[r2SCAN+U] ZnMnTi2O6 (space group R3): nearest-neighbour bond length d(Ti–O) = 1.87 Å, nearest-neighbour bond length d(Zn–O) = 2.03 Å, nearest-neighbour bond length d(Mn–O) = 2.10 Å
[r2SCAN+U] VTaAm2O6 (space group No. 14): nearest-neighbour bond length d(Ta–O) = 1.99 Å, nearest-neighbour bond length d(V–O) = 2.11 Å, nearest-neighbour bond length d(Am–O) = 2.40 Å
[r2SCAN+rVV10] amorphous 50.6SiO2·20.5Al2O3·28.9MgO (remark: a learned potential made the glass; this method failed its lab check; its conductivities tend to be low): κAF(600 K) = 1.30 W m-1 K-1
[PBEsol+DMFT] Ti5Sc3N8 (space group No. 166): highest long-lived on-site d-electron moment in the paramagnetic (PM) phase = 0.093 μB, maximum instantaneous local moment of a d shell = 1.421 μB
[r2SCAN+rVV10 shifted to the HSE06 gap] ZnCdSe2 (space group No. 122): no(589 nm) = 2.77, index of refraction for c-polarized light (589 nm) = 2.74
[a dielectric-dependent hybrid + SOC] β-AlGaO3/β-Al1.25In0.25Ga0.5O3 on β-AlGaO3(001) (remark: this method failed a lab check: barrier for holes): VBM of β-AlGaO3 relative to β-Al1.25In0.25Ga0.5O3 = 0.024 eV
[r2SCAN] BiPtSbO6 (space group P-31c), at 600 K: cubic anharmonicity of the forces at classical thermal amplitudes as a percentage of the harmonic term = 19, percentage contribution of four-phonon processes to the scattering of heat-carrying phonons = 13, percentage contribution of tunneling to thermal conductivity = 12
[PET-MAD-S 1.6 (machine-learned potential)] Al6GaSb3As4 (space group No. 12): formation energy per atom = -0.09 eV per atom
[r2SCAN+D4] MgBiO3 (space group R-3): lowest zone-center optical phonon frequency (negative if imaginary) = 96.33 1/cm, mean electronic dielectric constant ε∞ = 5.951, static refractive index n(0) averaged over directions = 2.439
[RPA@r2SCAN] SnZn2SiO6 (space group No. 146): formation energy per atom = -2.07 eV per atom
[r2SCAN+rVV10] Y2InSe (space group R-3m): D(EF) = 0.42 per eV per atom
[r2SCAN] Pd6PtAu5 (space group Immm): color coordinate L* = 82, CIE a* = 1, CIE 1976 b* coordinate = 6, CIELAB chroma = 6
[r2SCAN+U] SrLaCrO4 (space group I4mm), (110) surface, ending in half a plane of O over SrLaCrO2, from the bulk band edges: CBM depth below vacuum = 2.32 eV
[PBEsol] Ir4NiAu (space group P4/mmm): cell volume per atom = 14.0 Å^3/atom
[r2SCAN with HSE06 band edges] interface between crystalline Nb3VN4 and HfO2, interfacial oxygen 4.5 nm⁻² (remark: a learned potential made the glass; doubtful): p-type Schottky barrier = 3.175 eV
[mTASK] Mg2OS (space group No. 59), 6 GPa: calculated Eg = 5.38 eV
[r2SCAN] RbNaMg2Bi2 (space group P4mm): elastic constant C44 = 6.42 GPa, Poisson's ratio (Hill) = 0.248, longitudinal wave velocity of the polycrystalline aggregate = 2.567 km/s, transverse sound velocity vt of the polycrystalline aggregate = 1.486 km/s, ΘD (elastic) = 151.8 K
[r2SCAN] Sc5Ge2Se2 (space group No. 64): Sc 3d contribution to N(EF) in states per eV per Sc atom = 0.92, Ge 4s contribution to N(EF) in states per eV per Ge atom = 0.005, Ge 4p contribution to N(EF) in states per eV per Ge atom = 0.075, Se 4p contribution to N(EF) in states per eV per Se atom = 0.034
[r2SCAN] CuRhZr4 (space group No. 97): D(EF) = 1.07 per eV per atom
[r2SCAN+rVV10] BaLaAgS3 (space group Pnma): Bader partial charge averaged over Ag sites = 0.25 e, Bader partial charge averaged over Ba sites = 1.46 e, Bader partial charge averaged over La sites = 1.93 e, Bader partial charge averaged over S sites = -1.21 e
[r2SCAN+rVV10] Pm-3m NbIr3(100) on Fm-3m TiN(100): work of separation W_sep = 2.77 J/m², shortest film–substrate distance = 2.13 Å, work function of NbIr3 minus that of TiN = 2.20 eV
[r2SCAN] Ho (space group Fm-3m) (remark: metallic, and in good metals electrons carry most of the heat): bulk-to-shear modulus ratio = 1.85, P-wave velocity VP = 2.81 km/s, transverse wave speed cT = 1.57 km/s, vm = 1.75 km/s, ΘD = 166 K, κph,min = 0.34 W m-1 K-1 [observed: Ho (P63/mmc): longitudinal speed of sound = 3.21 km/s, transverse speed of sound = 1.7 km/s, Debye temperature = 191 K]
[r2SCAN] (10-11) ScKO2 surface (space group No. 166), top layer half a layer of K, then O: surface energy γ = 0.86 J/m²
[r2SCAN with HSE06 band edges] orthorhombic perovskite TiCaO3, point defect Ti_{i}, at the defect's most favorable μ limit (remark: further charges may be stable; By its imaginary polar vibration the perfect crystal would distort at 0 K, and these numbers are for the undistorted form): formation energy (EF = Eg/2) = -3.70 eV